We ran r²SCAN+D4 on Cu2WS7 (space group Cm) and found that its volume is 23.2 Å³ per atom.

When Fe2CoPt2Ni3 (space group Pmmm) is calculated with DFT (r2SCAN), the volume is 12.3 Å³ per atom.

We ran SCAN on ordered Sn0.5Si0.5As (space group I-42d) and found that its volume is 24.2 Å³ per atom.

We ran DFT (PBEsol) on Mn3ZnC (space group Pm-3m) (-1.2% biaxial strain in the (110) plane) and found that its volume is 10.7 Å³ per atom.

We ran DFT (r2SCAN) on LaRhPdSbAs (space group P4/nmm) (-1.5% equibiaxial strain in (001)) and found that its volume is 20.4 Å³ per atom.

We ran r²SCAN+rVV10 on CaNd2Po4 (space group P2/m) and found that its volume is 38.3 Å³ per atom.

When Sr2Ca6PtAg (space group Fm-3m) is calculated with DFT (r2SCAN), the volume is 39.6 Å³ per atom.

Experimentally, AlN (P63mc) has a volume of 10.43 Å³/atom (diffraction). When AlN (space group P42/mnm) is calculated with vdW-DF3-opt2, the volume is 11.0 Å³ per atom.

When nitrogen (space group Cmcm) ([010] axis strained uniaxially by +3%) is calculated with vdW-DF-cx, the volume is 18.1 Å³ per atom.

When In2F3 (space group C2/m) is calculated with DFT (r2SCAN), the volume is 18.0 Å³ per atom.

We ran DFT (r2SCAN) on Sc4Ir7Ga6 (space group Im-3m) and found that its volume is 15.9 Å³ per atom.

When Hg3SSe2 (space group P3m1) is calculated with DFT (PBEsol), the volume is 27.8 Å³ per atom.

When K2AlHF4 (space group P4/mmm) is calculated with DFT (r2SCAN), the volume is 15.6 Å³ per atom.

When NiCu3 (space group Pm-3m) is calculated with DFT (r2SCAN), the volume is 11.1 Å³ per atom.

When Cd3Zn3S2Te4 (space group P3m1) is calculated with DFT (PBEsol), the volume is 27.8 Å³ per atom.

We ran MS2 on Sr2AgGa (space group P4/mmm) and found that its volume is 29.4 Å³ per atom.

When ordered Sn0.5Ge0.5S (space group P21/m) is calculated with r²SCAN+rVV10, the volume is 22.9 Å³ per atom.

In experiments on CoPt (P4/mmm), the volume is 13.34 Å³/atom (diffraction). When CoPt (space group R-3m) is calculated with DFT (r2SCAN), the volume is 13.4 Å³ per atom.

We ran r²SCAN+rVV10 on C16H19N2Sb (space group P-1) and found that its volume is 9.1 Å³ per atom.

When V2SiO5 (space group Fddd) is calculated with r²SCAN+U, the volume is 11.2 Å³ per atom.

When aluminum monoxycarbide (space group I-42d) is calculated with DFT (r2SCAN), the volume is 11.2 Å³ per atom.

When Ba2(VO)3(PF6)F12 (space group R32) (no spin) is calculated with hybrid DFT (HSE06), the volume is 42.2 Å³ per atom.

When VTa4NbC6 (space group P3m1) is calculated with rSCAN, the volume is 10.8 Å³ per atom.

When ordered Sn3.5Si2.5Pb (space group R3m) is calculated with DFT (r2SCAN), the volume is 30.2 Å³ per atom.